Calculated properties

Within r2SCAN with HSE06 band edges, interstitial hydrogen in monazite-type strontium selenate is found to have a zero-phonon line energy E_ZPL for capture of a hole by the defect with charge 0 of 3.39 eV, a relaxation energy E_rel (hole capture, initial charge 0) of 2.10 eV, an average phonon energy ⟨ħω⟩ for hole trapping at a defect of charge 0 of 41 meV, a Huang–Rhys factor (lower bound) for hole capture in the 0 charge state of 51.1, a ΔEb (classical, nonradiative hole capture, q = 0) of 0.20 eV and an emission maximum assuming radiative hole capture by a center of charge 0 of 1.30 eV. CaMgOS (Pca2_1, No. 29) was studied in DFT (r2SCAN), where its m*h,∥c equals 0.70 m0, its hole effective mass along the a axis equals 0.77 m0 and its hole effective mass along the b axis equals 42 m0. BaCuP (P63/mmc) was studied in DFT (r2SCAN), where its mass per unit volume equals 5.50 g/cm^3, its formation energy ΔEcp relative to the most competing phases equals -60 meV per atom, its cohesive energy of the solid equals 3.99 eV per atom and its density of states at the Fermi energy equals 0.11 per eV per atom. MnTiTaO6 (P4_2nm, No. 102) was studied in r2SCAN+U, where its convex hull distance ΔE_hull equals 15 meV per atom, its mass per unit volume equals 6.41 g/cm^3 and its heat of formation with spin-orbit effects included equals -2.893 eV per atom. YHfSi (P4/nmm) was studied in DFT (r2SCAN), where its calculated E_gap equals 0.00 eV. Within HSE06+BSE, Na2PdH6 (Fm-3m, No. 225) is found to have a lowest direct exciton binding energy of 0.778 eV, a lowest dipole-allowed exciton energy of 4.204 eV and a real part of the complex refractive index at 589 nm with excitonic effects of 2.189. Y3Ag4In2 (C2/m) was studied in DFT (r2SCAN), where its plasma frequency ωp equals 3.85 eV, its root-mean-square Fermi velocity equals 4.91 ×10⁵ m/s, its product of resistivity and mean free path equals 17.3 ×10⁻¹⁶ Ω m², its ħω_p,min equals 3.29 eV, its maximum Drude plasma frequency equals 4.23 eV and its best-axis ρλ equals 14.7 ×10⁻¹⁶ Ω m². Within DFT (r2SCAN), LuIr3B2 (P6/mmm) is found to have a formation enthalpy of -0.73 eV per atom. Within r2SCAN+rVV10, YPt2(110) with a Cr3Si(110) overlayer is found to have an ideal work of separation (W_sep) of 4.29 J/m^2, a shortest interfacial contact distance of 2.42 Å and a ΔΦ (Cr3Si relative to YPt2) of -0.16 eV. Fe3Co4Ge (P4/mmm) was studied in AM05, where its total magnetic moment per atom equals 1.74 Bohr magnetons per atom. dicobalt germanide (P4/nmm, No. 129) was studied in r2SCAN with spin–orbit coupling, where its μ₀M_spin equals 0.77 T. AgWSbO6 (P-31c, No. 163) was studied in DFT (r2SCAN), where its static dielectric constant ε0 equals 19.6. ZrN(100) with a TiTe2(0001) overlayer was studied in r2SCAN+rVV10, where its ideal work of separation (W_sep) equals 1.40 J/m^2, its shortest interfacial contact distance equals 3.01 Å and its ΔΦ (TiTe2 relative to ZrN) equals 2.86 eV. Within hybrid DFT (HSE06), a CrB-type LaGa(100) slab (4.5 Å thick film) is found to have a calculated E_gap of 0.00 eV. Sc2ZrGa4 (Immm, No. 71) was studied in DFT (r2SCAN), where its ρλ figure of merit along the worst transport axis equals 47.9 ×10⁻¹⁶ Ω m². Within DFT (PBEsol), TiHfSb (I4/mmm, No. 139) (in the TiTaSb lattice) is found to have a calculated E_gap of 0.00 eV. TaNS (R-3m, No. 166) was studied in r2SCAN+rVV10, where its effective mass of electrons in the (001) plane equals 0.33 m0. Rb3Ca(AsO4)2 (C2/m, No. 12) was studied in DFT (r2SCAN), where its Rb 4p electron count per atom (filled states) equals 6.0, its occupied Rb 4p band center relative to the valence band maximum equals -8.43 eV, its As 4s electron count per atom (filled states) equals 0.5, its occupied As 4s band center relative to the valence band maximum equals -7.38 eV, its As 4p electron count per atom (filled states) equals 1.2 and its occupied As 4p band center relative to the valence band maximum equals -3.90 eV. Within HSE06+BSE, SrHe2TiF6 (Fm-3m) is found to have a lowest direct exciton binding energy of 3.897 eV, a lowest dipole-allowed exciton energy of 4.534 eV and a real part of the complex refractive index at 589 nm with excitonic effects of 1.532. A chlorine dopant on an oxygen site in Al4GeO8 (C2/m, No. 12) (atomic position 4i: 0.44, 0, 0.08) was studied in hybrid DFT (HSE06) (remark: further charges may be stable), where its transition level (-/+) above Ev equals 4.92 eV and its transition level (-/+) below Ec equals 1.03 eV. Within DFT (PBEsol), Ba3Ti2Se6 (I4/mmm, No. 139) is found to have a Voigt–Reuss–Hill shear modulus of 22.11 GPa, a Young's modulus (Voigt–Reuss–Hill average) of 57.55 GPa, an elastic stiffness coefficient c11 of 90.99 GPa, an elastic stiffness coefficient c12 of 45.19 GPa, an elastic stiffness coefficient c13 of 23.57 GPa and an elastic stiffness coefficient c33 of 75.40 GPa. Within DFT (r2SCAN), UNpZr2N4 (P2/m, No. 10) is found to have a Js of 0.58 T and a spin polarization at the Fermi level of 22 %. Within DFT (r2SCAN), YNi3AlB (P6/mmm, No. 191) is found to have a volume-normalized absorption cross section of a small nanosphere in water (400–700 nm) of 19 μm²/μm³ and a volume-normalized absorption cross section of a small nanosphere in water (700–1350 nm) of 7.6 μm²/μm³. Within r2SCAN+U, glaserite-type Na3Fe(PO4)2 is found to have a maximum on-site magnetic moment of 4.06 μB, a Js of 0.00 T and a magnetic energy difference ΔE = E_other − EFM (lowest-energy other order) of -6 meV per magnetic atom. In the lab, it shows a saturation moment per atom of 0.375 μB (powder, in a saturating field, 1.4 K, pulsed-field magnetisation to 50 T). Ni3Al5 (C2/c, No. 15) was studied in DFT (r2SCAN), where its CIELAB lightness L* equals 82, its CIELAB a* (+ red, − green) equals -1, its color parameter b* equals 4 and its C* (CIELAB color) equals 4. Within HSE06 with spin–orbit coupling, p-type carriers in aluminium oxide (C2/m, No. 12) is found to have a maximum PF/τ at 300 K of 12 ×10¹⁰ W/(m K² s), a maximum PF/τ at 600 K of 22 ×10¹⁰ W/(m K² s) and a maximum PF/τ at 900 K of 28 ×10¹⁰ W/(m K² s). digallium trisulfide (Cm, No. 8) (ε_[001] = +0.8%, uniaxial) was studied in LMBJ, where its effective mass of electrons equals 0.49 m0. Au(SeH)Se (C2/m, No. 12) was studied in r2SCAN+rVV10, where its main component Vzz of the EFG tensor at H equals 1.10 ×10²¹ V/m², its (Vxx − Vyy)/Vzz at the H site equals 0.01, its abs(CQ) for H equals 0.076 MHz and its highest NQR transition frequency for H equals 0.057 MHz. Li2BaSnO4 (I-42m, No. 121) was studied in MACE-MPA-0 (machine-learned potential) (remark: without LO-TO splitting), where its maximum zone-center phonon frequency (no LO-TO splitting) equals 595 1/cm. a stannite-type Cu2CdGeTe4(112) slab was studied in r2SCAN+rVV10 (remark: may be polar), where its surface formation energy equals 0.51 J/m^2. Within DFT (r2SCAN), Ca2Pt4Ga3Sb (P-4m2) (remark: elastically unstable) is found to have an elastic constant C11 of 122 GPa, an elastic constant C12 of 73.9 GPa, an elastic constant C13 of 117 GPa, an elastic constant C33 of 146 GPa, an elastic constant C44 of 27.0 GPa and an elastic constant C66 of -15.1 GPa. a Ta2WGe6(001) slab (C222, No. 21) (20.1 Å thick film) was studied in hybrid DFT (HSE06), where its mean density of states in a window of roughly ±0.2 eV centred on EF equals 0.381 states/eV per atom.